Simulation summary

Si₂GeSn [Cm], -1% [010] uniaxial strain
functional: DFT (r2SCAN)
volume: 24.9 Å³ per atom

La3Ru2Ge3 [C2/m], +1% biaxial strain in the (010) plane
functional: r2SCAN+D3(BJ)
volume: 23.5 Å³ per atom

Tutton's salt K₂Zn(SO₄)₂·6H₂O
functional: DFT (r2SCAN)
volume: 10.4 Å³ per atom
observed: volume 10.62 Å³/atom (diffraction)

Ta2Cu [Fmmm]
functional: MACE-MPA-0 (machine-learned potential)
volume: 16.4 Å³ per atom

B₂AsN [P4̄m2], at 8 GPa
functional: DFT (r2SCAN)
volume: 9.2 Å³ per atom

PbSe [P63mc]
functional: r2SCAN+rVV10
volume: 29.6 Å³ per atom
observed: PbSe (Fm-3m): volume 28.71 Å³/atom (diffraction)

lanthanum gold germanide LaAuGe₂ [Cmcm]
functional: DFT (r2SCAN)
volume: 22.3 Å³ per atom

chromium niobium oxide CrNb₁₂O₉ [I4mm]
functional: r2SCANh
volume: 13.3 Å³ per atom

Hf₅C₃P₂ [R3̄m]
functional: PET-OMAD-S (machine-learned potential)
volume: 14.3 Å³ per atom

PbS [Pm-3m], at 3 GPa
functional: DFT (LDA)
volume: 21.4 Å³ per atom
observed: PbS (Fm-3m) at ambient pressure: volume 25.86 Å³/atom (120 K, diffraction)

intermetallic MgTi₃Rh₄ [R3̄m]
functional: DFT (r2SCAN)
volume: 14.7 Å³ per atom

Ba₂MnCmO₆ [Fm3̄m]
functional: r2SCAN+U
volume: 14.2 Å³ per atom

cesium yttrium indium bromide CsYIn₂Br₆ [R3]
functional: MACE-MPA-0 (machine-learned potential)
volume: 44.3 Å³ per atom

Ag3InAl2Se6 [I-4]
functional: hybrid DFT (HSE06)
volume: 25.9 Å³ per atom

C₂H₈N₄O₃ [P2₁/c]
functional: r2SCAN+rVV10
volume: 8.2 Å³ per atom
observed: volume 8.65 Å³/atom (293 K, diffraction)

K₂Ru₄As₃P [Amm2]
functional: SevenNet-l3i5 (machine-learned potential)
volume: 21.7 Å³ per atom

barium nickel zinc germanide Ba₂NiZn₃Ge₄ [P4̄m2]
functional: DFT (r2SCAN)
volume: 20.9 Å³ per atom

ZrTaRu2 [Fm-3m]
functional: DFT (r2SCAN)
volume: 16.4 Å³ per atom

Au5Ga4 [I4/m]
functional: DFT (r2SCAN)
volume: 20.5 Å³ per atom

intermetallic Ca₄RuAg [C2/c]
functional: DFT (r2SCAN)
volume: 29.2 Å³ per atom

BaIrNiAs2 [I-4m2]
functional: AM05
volume: 20.2 Å³ per atom

CsAsTe₂ [P2₁/c]
functional: r2SCAN+rVV10
volume: 38.2 Å³ per atom

NdHI₂ [R3m]
functional: MACE-MPA-0+D3(BJ) (machine-learned potential)
remark: not the ground state
volume: 27.8 Å³ per atom

AuPbAs [P3m1]
functional: hybrid DFT (HSE06)
volume: 24.3 Å³ per atom

intermetallic Al₂Cu [C2/c]
functional: hybrid DFT (HSE06)
volume: 14.7 Å³ per atom
observed: Al2Cu (I4/mcm): volume 14.96 Å³/atom (diffraction)

intermetallic AgSnBi [F4̄3m]
functional: PET-OMat-S (machine-learned potential)
volume: 28.0 Å³ per atom

potassium gadolinium silver sulfide KGd₂AgS₄ [Cmcm]
functional: DFT (r2SCAN)
volume: 24.5 Å³ per atom

In2AlGaTe4 [Cm]
functional: PET-OMat-S (machine-learned potential)
volume: 33.1 Å³ per atom

intermetallic Ca₂Pd₇In₁₂ [P6̄]
functional: DFT (r2SCAN)
volume: 21.2 Å³ per atom

NbRhAs2 [Pnma]
functional: DFT (r2SCAN)
volume: 16.3 Å³ per atom

Rb₂PbGe₂Se₄ [C2/m]
functional: hybrid DFT (HSE06)
volume: 30.4 Å³ per atom

intermetallic SrMgPdGa₂ [Imm2]
functional: DFT (r2SCAN)
volume: 21.5 Å³ per atom